Computed values

| Formula | Symmetry | System | lab value | Theory | Theoretical bandgap energy [eV] |
|---|---|---|---|---|---|
| Mg$_5$Al(OH)$_{13}$·4H$_2$O | P1 | - | - | HSE06 | 4.96 |
| Cs$_2$SiH$_6$ | Fm-3m | [001] axis strained uniaxially by -1% | - | HSE06 | 3.41 |
| Na$_2$Cu(SO$_4$)$_2$·2H$_2$O | P2$_1$/c | - | - | HSE06 | 4.24 |
| ReN$_2$ | Pa-3 | - | - | r2SCAN | 0.06 |
| WCo | P63/mmc | (10-10) surface, 4.1 Å film | - | HSE06 | 0.00 |
| Cr5FeIr6 | Immm | - | - | r2SCAN | 0.00 |
| Bi2TeO6 | Cmce | at 9 GPa | - | LDA | 1.65 |
| CrInCdS$_4$ | Imma | - | - | HSE06 | 2.40 |
| Al$_4$Sr$_{11}$BaO$_{16}$F$_4$ | P422 | - | - | r2SCAN | 5.10 |
| Al$_2$GaScN$_4$ | P3m1 | [0001] axis strained uniaxially by -0.5% | - | r2SCAN0 | 5.09 |
| SnIn$_2$Rh$_2$ | P-3m1 | - | - | HISS | 0.00 |
| Al$_2$AsSb | Fdd2 | - | - | rSCAN | 1.54 |
| MgNa$_2$F$_4$ | Pbam | - | - | HSE06 | 8.84 |
| MgNaRbP$_2$O$_7$ | Cmc2$_1$ | - | - | HSE06 | 5.96 |
| Mg$_8$Te$_7$S | P-43m | - | - | HSE06 | 3.10 |
| L12 Rh$_3$Nb | - | (111) biaxial strain, ε$_∥$ = -3%, ε$_⊥$ = 0 | - | HISS | 0.00 |
| CdSr$_2$O$_2$ClBr | I4mm | - | - | DD-PBE0 | 3.22 |
| Sr2AuP | R3m | on the lattice of Ba2AuP | - | LC-ωPBE+SOC | 5.23 |
| Sc2UO6 | P42/mnm | - | - | HSE06 | 3.76 |
| In$_4$PNSb$_2$ | R3m | - | - | r2SCAN | 0.00 |
| La$_3$O$_2$S | P-3m1 | - | - | PBEsol+D3(BJ) | 0.00 |
| Ga$_2$PdF$_8$ | C2/m | - | - | HSE06 | 2.79 |
| Ca$_2$Mg$_2$CsAs$_3$ | Pmmm | - | - | HSE06 | 1.30 |
| NaSr2MnH6 | Fm-3m | - | - | HSE06 | 3.07 |
| Al8Sb3As5 | P-42m | - | - | r2SCAN+rVV10 | 1.06 |
| AuRbTe$_2$ | P4/mbm | - | - | HSE06 | 1.28 |
| IrHfGe | P-6m2 | - | IrHfGe (Pnma): band gap 0 eV (a metal, no gap) | HISS+SOC | 0.00 |
| rock-salt ScN | Fm-3m | - | band gap 0.9 eV | r2SCANh | 0.91 |
| Y2InSbO7 | Ama2 | - | Y2InSbO7 (pyrochlore, Fd-3m): optical gap 2.62 eV | PBEsol | 2.67 |
| Sc$_2$Pb$_2$S$_3$Po$_2$ | P-3m1 | - | - | rVV10 | 0.00 |
| Al$_3$B$_2$P$_3$As$_2$ | R3m | (0001)-plane biaxial strain: -0.75% | - | revTPSS | 0.32 |
| Cu$_3$AsTe$_4$ | Pmn2$_1$ | (001) biaxial strain, ε$_∥$ = +1.5%, ε$_⊥$ = 0 | - | HSE06 | 0.00 |